Calculated properties

tetragonal ZrTiAg [I4mm, tetragonal], -1% uniaxial strain along [100] by HSE06 → theoretical band-gap energy 0.0 eV
orthorhombic Ga$_2$VO$_4$ [Imma, orthorhombic] by HSE06 → theoretical band-gap energy 0.6 eV
hexagonal copper trifluoride (CuF$_3$) [P6$_3$22, hexagonal] by HSE06 → theoretical band-gap energy 0.0 eV
tetragonal Zr$_4$NO [P-42$_1$m, tetragonal] by MS-B86bl → theoretical band-gap energy 0.0 eV
rhombohedral Mg$_3$ZnO$_4$ [R-3m, rhombohedral] by sX-LDA → theoretical band-gap energy 5.1 eV
Zn4Hg2Se4TeS [Cm] by HSE12 → theoretical band-gap energy 1.0 eV
rhombohedral InAl$_4$N$_5$ [R-3m, rhombohedral], +0.8% biaxial strain in the (0001) plane by HSE06 → theoretical band-gap energy 4.1 eV [experimental value: Al0.8In0.2N (alloy, P63mc): band gap = 4.24 eV (film, along c, 300 K, spectroscopic ellipsometry)]
stannite-type CZGeSe, on the r2SCAN structure by HSE06 → theoretical band-gap energy 0.8 eV [experimental value: Cu2ZnGeSe4 (tetragonal): band gap = 1.63 eV]